Task: estimate the HSE06 result for Li2SrNiH8 [P-3m1, no. 164].
Answer: computed energy band gap 1.35 eV

Task: estimate the r²SCAN result for Cs2NaMn(CN)6 [P21/c].
Answer: average on-site plus induced spin moment μ_s per Mn 2 Bohr magnetons

Task: estimate the HSE06 result for a NiP2O6(110) slab [C2/c, no. 15] (terminated by a half-occupied layer of Ni, with Ni and O beneath, from the bulk band edges).
Answer: surface ionisation energy 8.46 eV

Q: What does r²SCAN+D3(BJ) give for TaWSSe3 [P3m1]?
A: The density of electronic states g(E) within roughly 0.4 eV on either side of the Fermi level is 0.339 states/eV per atom.

Q: What does r²SCAN+D4 give for CsCaP [P4/nmm, no. 129]?
A: The direction-averaged hole mass m_h (harmonic mean) is 1.226 m0.

In the lab, TiH2 (Fm-3m) shows a volume of 7.42 Å³/atom (diffraction).
Task: estimate the r²SCAN0 result for cubic TiH2.
Answer: volume 7.0 Å^3/atom

Task: estimate the r²SCAN with HSE06 band edges result for the amorphous Al2O3/largely disordered AlZr interface, interfacial oxygen 4.5 nm⁻² (remark: a learned potential made the glass; doubtful).
Answer: p-type Schottky barrier height 4.699 eV

Task: estimate the r²SCAN+rVV10 result for tetragonal AgIn5Se8(001) on an antiferroelectric PbZrO3(001) substrate.
Answer: ideal work of separation (W_sep) 0.59 J m⁻², d_min (film–substrate) 2.23 angstrom and interface dipole (ID) -0.28 eV

Q: What does r²SCAN give for Nb5Ga2Al [I4/mcm, no. 140]?
A: The ħω_p is 3.33 eV, the Fermi velocity v_F (rms) is 3.59 ×10⁵ m/s, the product of resistivity and mean free path is 16.9 ×10⁻¹⁶ Ω m², the smallest principal plasma frequency is 3.11 eV, the max. plasma freq. is 3.43 eV and the best-axis ρλ is 15.4 ×10⁻¹⁶ Ω m².

Task: estimate the r²SCAN+U+rVV10 shifted to the HSE06 gap result for K2Mn3Cl8 [R-3m, no. 166].
Answer: n(E ⊥ c) at 589 nm 1.71 and n (E ∥ c, λ = 589 nm) 1.69

Task: estimate the r²SCAN+rVV10 result for K2HfS3 [Cmcm].
Answer: E_hull 20 meV/atom, cohesive energy per atom 4.68 eV per atom, mass per unit volume 3.49 g cm⁻³ and formation energy per atom including spin-orbit coupling -1.715 eV per atom

Q: What does PBEsol give for ZrPbO4 [I-4m2, no. 119] (remark: doubtful: the cell and its end members may not have kept one structure)?
A: The mixing energy relative to PbO2 and ZrO2 in the I41/amd structure is 24.60 meV/atom.

Q: What does r²SCAN shifted to the HSE06 gap give for KSb2(PO4)(SO4)2 [P-1, no. 2]?
A: The static refractive index n(0) is 1.75, the high-frequency dielectric constant ε_∞ is 3.07, the real part of the complex refractive index at 589 nm is 1.78, the long-wavelength birefringence is 0.076, the birefringence at a wavelength of 589 nm is 0.084 and the Abbe no. is 40.

Task: estimate the r²SCAN+rVV10 result for Rb3N2F9 [P321].
Answer: bulk modulus B_0 8 GPa

Task: estimate the r²SCAN result for ThNi2Al3 [P6/mmm, no. 191].
Answer: Th 6d partial density of states at the Fermi level per eV per Th atom 0.49, Th 5f partial density of states at the Fermi level per eV per Th atom 0.20, Ni 3d partial density of states at the Fermi level per eV per Ni atom 0.39 and Al 3p partial density of states at the Fermi level per eV per Al atom 0.27

Task: estimate the r²SCAN result for PdPtCuIn [Pmmm, no. 47].
Answer: resistivity–mean free path product along the worst axis 24.6 ×10⁻¹⁶ Ω m²

Q: What does r²SCAN give for Mn5GaS8 [F-43m, no. 216]?
A: The formation energy from the elements is -0.93 eV per atom.

Q: What does r²SCAN give for MgGaAlO4 [Imma, no. 74]?
A: The conduction-band effective mass is 0.36 m0.

Task: estimate the r²SCAN result for Na3MoO4F [Pnma, no. 62].
Answer: static dielectric constant 5.7

Q: What does r²SCAN give for Mg2Pd2Si [C2/c]?
A: The work of adhesion W_ad on Mg(0001) (r2SCAN) is 1.94 J m⁻² and the ratio of work of adhesion to work of cohesion for the interface with Mg(0001) (DFT-r2SCAN) is 1.59.

Task: estimate the r²SCAN+rVV10 result for Sn3GeSe8 [P-3m1, no. 164].
Answer: formation energy from the elements -0.36 eV per atom

Task: estimate the r²SCAN result for LiIrPbH6 [F-43m, no. 216].
Answer: E_hull 11 meV/atom, cohesive energy per atom 3.03 eV per atom, mass per unit volume 7.02 g cm⁻³ and formation energy per atom including spin-orbit coupling -0.159 eV per atom

Task: estimate the HSE06 result for K3Al2(AsO4)3 [Pna21, no. 33].
Answer: computed energy band gap 5.37 eV

Q: What does r²SCAN give for Y7Zr8N16 [R-3m, no. 166]?
A: The formation energy from the elements is -1.91 eV per atom.

Q: What does optB88-vdW give for Ti3Mn3Cr2 [R-3m, no. 166]?
A: The density of electronic states g(E) within roughly 0.4 eV on either side of the Fermi level is 0.972 states/eV per atom.

Q: What does HSE06 + SOC give for hole transport in Bi2MgHfO6 [R3, no. 146]?
A: The (PF/τ)_max (300 K) is 29 ×10¹⁰ W/(m K² s), the (PF/τ)_max (600 K) is 39 ×10¹⁰ W/(m K² s) and the (PF/τ)_max (900 K) is 39 ×10¹⁰ W/(m K² s).

Task: estimate the PBE0 result for the neutral vanadium vacancy in TiVO3 [R32, no. 155] (40-atom cell) (remark: doubtful: the moment doesn't fit the electron count, so bands are partly filled on this k-mesh).
Answer: computed largest energy gap near the Fermi level 0.696 eV, computed energy gap between occupied and unoccupied states 0.000 eV, total magnetization of the cell 2 Bohr magnetons and largest on-site spin moment 2.207 Bohr magnetons

Q: What does r²SCAN+U give for FeIn2SnO6 [P1, no. 1]?
A: The linear pressure coefficient of E_g is 4.7 meV/GPa, the computed V(dE_g/dV) is -0.78 eV, the computed dE_g^dir/d ln V is -0.89 eV, the log-log slope of magnetic moment versus volume is 0.01 and the bulk modulus of elasticity is 167 GPa.

Q: What does r²SCAN+D3(BJ)-ATM give for the neutral Sc vacancy (next to 2 Sc, 4 Si and 8 Zn) in Sc2Zn3Si [Fmmm, no. 69] (36-atom cell, from the pure elements)?
A: The defect formation energy is 2.80 eV.

Q: What does r²SCAN give for cubic perovskite CaCoH3?
A: The formation energy from the elements is -0.49 eV per atom.

Q: What does r²SCAN give for F migration by the interstitial mechanism in Ga2O3 [C2/m] (β-phase, charge -1)?
A: The migration energy along [0 1 0] is 0.54 eV, the upper bound on the migration barrier in the (0 0 1) plane is 1.39 eV and the upper bound for the barrier height of long-range 3-D migration is 1.59 eV.

When Sb2O3 (II, octahedral, Fd-3m) is measured, the formation enthalpy is -166.6 kcal/mol (298 K). When Sb2O3 (phase not stated) is measured, the cohesive energy is 4.14 eV per atom (heats of formation) and the density is 5.67 g/cm³ (powder, white pigment, printed as relative density).
Q: What does r²SCAN give for γ-Sb2O3?
A: The E_hull is 33 meV/atom, the cohesive energy per atom is 4.09 eV per atom, the mass per unit volume is 5.58 g cm⁻³ and the formation energy per atom including spin-orbit coupling is -1.358 eV per atom.